Simulation summary

r2SCAN meta-GGA run on BaMgS2 in P4/mmm (remark: doubtful: it includes the strain energy of another functional's geometry) finished: energy relative to the composition-weighted average of MgS and BaS in their Fm-3m forms = 394.8 meV per atom
DFT (PBE) run on In2BPAs2 in I-4m2 finished: ΔE_f = 0.10 eV atom⁻¹
DD-r2SCANH with spin-orbit coupling run on CaHg2F4 in I4/mmm finished: DD-r²SCANH E_g(min. direct) − E_g(fundamental) = 0.64 eV
r2SCAN+rVV10 run on BaMnSi in P4/nmm finished: magnetic moment per atom = 0.00 μB/atom
HSE06 hybrid DFT run on NaCl-type barium sulphide, ε_biax = -1% in the (001) plane finished: calculated VBM–CBM gap = 3.05 eV [measured: unstrained BaS (NaCl structure, Fm-3m): band gap = 3.81 eV (2 K, indirect, X-Gamma)]
r2SCAN meta-GGA run on Hg2WO4 (mercurous tungstate) in C2/c finished: ΔE_f = -1.50 eV atom⁻¹ [measured: Hg2WO4 (phase not stated): formation enthalpy = -958 kJ/mol (298 K)]
DFT (PBE) run on fcc platinum finished: density of states within about 0.2 eV of the Fermi energy = 1.887 states/eV per atom, Fermi-surface average of v_F = 4.043 10⁵ m/s, Drude plasma energy ħω_p averaged over directions = 8.487 eV, orientation-averaged ρλ product = 3.591 10⁻¹⁶ Ω m² [measured: plasma energy = 5.15 eV (Drude fit by eye to infrared optical constants)]
r2SCAN+rVV10 run on Ti4NiBi2 in I4/mcm finished: maximum on-site magnetic moment = 0.44 μB, volume magnetization μ_0M = 0.00 T, abs(P(E_F)) = 0.0 %, energy of the lowest non-ferromagnetic order relative to the ferromagnetic state = -10.7 meV per magnetic atom
r2SCAN+D4 run on WSe2 in P-6m2 finished: ΔE_f = -0.59 eV atom⁻¹ [measured: WSe2 (P63/mmc): formation enthalpy = -185.5 kJ/mol (powder, 298.15 K, fluorine combustion calorimetry)]
DFT (PBE) run on BeCO3 (beryllium carbonate) in P4_122 finished: ΔE_f = -1.93 eV atom⁻¹ [measured: BeCO3 (phase not stated): formation enthalpy = -1025.1 kJ/mol, or -2.1248 eV/atom (298.15 K)]
DFT (PBEsol) run on CdPbSnSe3 in P3m1 finished: bulk modulus K = 60 GPa
r2SCAN meta-GGA run on Mn3O(CN2)2 in P-3m1 finished: magnetic moment per atom = 0.00 μB/atom
DFT (PBEsol) run on Rb2LiAlF6 in Fm-3m (remark: without LO-TO splitting) finished: maximum zone-center phonon frequency (no LO-TO splitting) = 532 cm-1
DFT (PBEsol) run on CsRbCl2 in P4/mmm finished: effective mass of electrons = 0.41 m₀
r2SCAN meta-GGA run on LiBeBN2 in Pc finished: magnetic moment per atom = 0.00 μB/atom
DFT (PBE) run on TaV3 in Fm-3m finished: density of states within about 0.4 eV of the Fermi energy = 1.565 states/eV per atom
HSE06 hybrid DFT run on GeO2 (germanium oxide) in C2/c finished: calculated VBM–CBM gap = 5.58 eV [measured: GeO2 (rutile, P42/mnm): band gap = 4.68 eV (10 K, optical absorption)]
HSE06 hybrid DFT run on ZnGa2Se4 (zinc gallium selenide) in P-42c finished: calculated E_g^dir = 2.30 eV [measured: ZnGa2Se4 (defective stannite, I-42m): band gap = 2.44 eV (single crystal, 0 K, temperature-dependent optical absorption)]
r2SCAN+rVV10 run on LiLaBi2 in P4/nmm finished: calculated VBM–CBM gap = 0.00 eV
r2SCAN+rVV10 run on RbAuBr6 in F-43m finished: ρ = 4.69 g/cm3, formation energy with respect to competing phases = 140 meV per atom, atomisation energy per atom = 2.17 eV atom⁻¹
HSE06 hybrid DFT run on tetragonal tungstic oxide in P4/ncc finished: calculated E_g^dir = 2.38 eV [measured: WO3 (P21/c): smallest direct gap = 3.5 eV (direct optical gap, photoelectrochemical)]
PBEsol+SOC run on trigonal tellurium in P3_121, (0001) facet, film thickness 9.9 Å finished: work function = 4.64 eV [measured: Te (A8, P3121): work function = 4.76 eV (photoelectric)]
r2SCAN+rVV10 run on KNiTeO6 in P312 finished: ΔE_f = -1.08 eV atom⁻¹
r2SCAN+rVV10 run on ZnCl2 (zinc dichloride) in P3_121 finished: magnetic moment per atom = 0.00 μB/atom
HSE06+D3 run on BaAg2O2 in I4_1/amd finished: magnetic moment per atom = 0.00 μB/atom
r2SCAN meta-GGA run on BaHoCu2O5 in P4/mmm finished: ΔE_f = -2.14 eV atom⁻¹
r2SCAN meta-GGA run on RuPtAgGa in F-43m finished: lowest q = 0 optical phonon frequency ν_opt (minus sign if imaginary) = 128.6 cm-1, electron-phonon coupling constant λ = 0.432, mean free path l_e of conduction electrons at 300 K = 4.928 nm
DFT (PBEsol) run on HgZnS2 in P3m1 finished: hole eff. mass (directional harmonic avg.) = 0.187 m₀, shear modulus (VRH average) = 22.11 GPa, aggregate Young's modulus Y (VRH) = 59.71 GPa, c11 = 90.35 GPa, c12 = 50.60 GPa
DFT (PBEsol) run on Hf3Ta2Ir3 in P6_3/mcm finished: ρ = 17.20 g/cm3, total DOS at the Fermi energy = 0.86 per eV per atom
PBE+D3(BJ) run on HfSnS4 in P2/m, sheet, 2 layers finished: cleaving energy = 0.36 J m⁻²
r2SCAN+U run on Fr2NiPdF6 in P4/mmm finished: ΔE_f = -2.29 eV atom⁻¹
r2SCAN run on silicon-doped BP with a dopant concentration of 10^18.54 cm⁻³, annealed at 700 °C after growth at 1100 °C, an anion share of 0 and a hydrogen partial pressure of 10^−1 bar (remark: in holes, at the solubility limit) finished: log10 doping limit (cm⁻³) = 19.48